RbMgScCl6 (space group P-31c) was studied in r2SCAN+rVV10, where its mean Bader basin volume (Rb) equals 28.6 Å³, its mean Bader basin volume (Mg) equals 5.5 Å³, its mean Bader basin volume (Sc) equals 9.6 Å³ and its mean Bader basin volume (Cl) equals 33.0 Å³.
Al3Ge (space group Pm-3m) was studied in DFT (PBEsol), where its lowest optical phonon at the zone centre (negative if imaginary) equals 81.82 cm⁻¹, its electron-phonon coupling constant λ equals 0.970 and its electrons' mean free path at 300 K equals 8.038 nm.
N-type carriers in orthorhombic scandium(III) molybdate was studied in hybrid DFT (HSE06), where its Seebeck coefficient at 600 K (doping 1e+18 per cm³) equals -686 μV/K, its Seebeck coefficient at 600 K (doping 1e+19 per cm³) equals -488 μV/K, its Seebeck coefficient at 600 K (doping 1e+20 per cm³) equals -291 μV/K and its Seebeck coefficient at 600 K (doping 1e+21 per cm³) equals -108 μV/K.
LaPd2Bi (space group P63/mmc) was studied in DFT (r2SCAN), where its calculated band gap equals 0.00 eV.
Within DFT (PBEsol), Hg2SO4 (space group P2/c) is found to have a lattice constant a of 6.248 Å, a lattice constant b of 4.511 Å, a lattice constant c of 8.430 Å and a cell angle β of 92.43 degrees. As measured, it has a = 6.277, b = 4.429, c = 8.36 Å (single crystal, 295 K, single-crystal X-ray diffraction, on the paper's own axes).
N-type carriers in Sr3SiO5 (strontium oxyorthosilicate) (space group P4/ncc) was studied in r2SCAN + SOC, where its highest power factor over relaxation time (300 K) equals 6.0 ×10¹⁰ W/(m K² s), its highest power factor over relaxation time (600 K) equals 17 ×10¹⁰ W/(m K² s) and its highest power factor over relaxation time (900 K) equals 27 ×10¹⁰ W/(m K² s).
Within r2SCAN+rVV10, K3TlPu2Se6 (space group C2/m) is found to have a site moments (Pu) of 4.26 μB.
Within DFT (r2SCAN), NbRuRhPt (space group Pmmm) is found to have a quadrupole coupling size (Ru) of 44.0 MHz, a highest NQR line (Ru) of 13.2 MHz and a field gradient Vzz (Rh) of 2.39 ×10²¹ V/m².